DFT results

r²SCAN+D3(BJ) gives C28H22O2S4 (P21/c) (P = 1.5 GPa) a volume of 9.6 Å³/atom. In experiments on C28H22O2S4 (P21/c) at ambient pressure, the volume is 10.96 Å³/atom (173 K, diffraction).

r²SCAN predicts that In4AlP3As2 (R3m) has a volume of 25.7 Å³/atom.

r²SCAN gives Y2Al (Cmcm) a volume of 26.6 Å³/atom.

PBEsol gives Cd2HgZn2Te5 (R3m) (R3m atomic arrangement with 30% mixed pairs) a volume of 31.8 Å³/atom.

r²SCAN+rVV10 gives Au2HfS3 (Pm) a volume of 21.5 Å³/atom.

r²SCAN+rVV10 gives CsNi4Rh4Zn2As4 (P4/mmm) a volume of 16.6 Å³/atom.

r²SCAN+rVV10 predicts that (C6H10N2)Br2 (P-1) has a volume of 10.4 Å³/atom. In experiments on it, the volume is 10.66 Å³/atom (100 K, diffraction).

r²SCAN+rVV10 gives Au (Fm-3m) (-3% biaxial strain in the (111) plane) a volume of 17.0 Å³/atom. Experimentally, unstrained Au (Fm-3m) has a volume of 16.96 Å³/atom (diffraction).